orthorhombic Cs<sub>2</sub>MoC<sub>2</sub>O<sub>4</sub>S<sub>5</sub> in Pna2<sub>1</sub>, No. 33
functional: r2SCAN shifted to the HSE06 gap
refractive index at 589 nm (along a): 2.15
refractive index at 589 nm (along b): 2.06
refractive index at 589 nm (along c): 2.15

CaIn2Ga2 in I4/mmm
functional: r2SCAN meta-GGA
formation energy: -0.35 eV per atom

La3Al5 in Cmcm
functional: r2SCAN meta-GGA
interband ε2 (0.5 eV): 65
interband ε2 (0.75 eV): 32
interband ε2 (1 eV): 28
interband ε2 (1.25 eV): 26
interband ε2 (1.5 eV): 26
interband ε2 (2 eV): 20

ScPtAl in Pnma
functional: r2SCAN meta-GGA
bulk modulus: 136 GPa

chalcopyrite MgSnAs<sub>2</sub> in I-42d, No. 122
functional: r2SCAN meta-GGA
bulk modulus: 53 GPa

tetragonal BaCa<sub>14</sub>La in P4/mmm, No. 123
functional: r2SCAN meta-GGA
volume: 44.3 Å³ per atom

K2CoWO2(PO4)2 in P41212
functional: r2SCAN+U
electron mass (in the ab plane): 16 m_e
electron mass (along c): 14 m_e

hexagonal Sc<sub>6</sub>CuSn<sub>2</sub> in P-62m, No. 189
functional: r2SCAN meta-GGA
theoretical band gap: 0.00 eV

triclinic Li<sub>8</sub>Ta<sub>2</sub>O<sub>9</sub> in P-1, No. 2, Ta<sub>Li</sub>, atomic position 2i: 0.29, 0.63, 0.05
functional: HSE06 hybrid DFT
remark: further charges may be stable
transition level above valence band (+4/+2): 3.62 eV
transition level below conduction band (+4/+2): 1.94 eV
transition level above valence band (+2/0): 4.61 eV
transition level below conduction band (+2/0): 0.95 eV
transition level above valence band (0/-1): 5.39 eV
transition level below conduction band (0/-1): 0.18 eV

hexagonal ZrNiIr in P6<sub>3</sub>/mmc, No. 194
functional: r2SCAN meta-GGA
shear modulus: 71.0 GPa
Young's modulus: 192 GPa
Poisson ratio: 0.36
density: 12.7 g/cm³
hydrostatic bulk modulus: 221 GPa
universal anisotropy index: 0.75

NbTeS4 in C2/m
functional: HSE06+D3(BJ)
volume: 20.7 Å³ per atom

epsilon-FeSi
functional: GGA-PBEsol
bulk modulus: 240 GPa
observed: bulk modulus 168.9 GPa (ultrasonic interferometry with synchrotron X-rays)